{"formula": "Ti2GaC MAX phase", "sg": "P63/mmc", "case": "pH: 7", "xc": "a Pourbaix diagram (r2SCAN, with tabulated energies of ions and oxides)", "Gibbs free energy relative to the stable Pourbaix phases at 0 V and pH 7 [eV per atom]": 1.80, "mole fraction of constituent elements other than O and H leached or evolved as gas at 0 V, pH 7 [%]": 25, "Pilling–Bedworth ratio for the O-containing solids formed at pH 7 and 0 V": 1.6}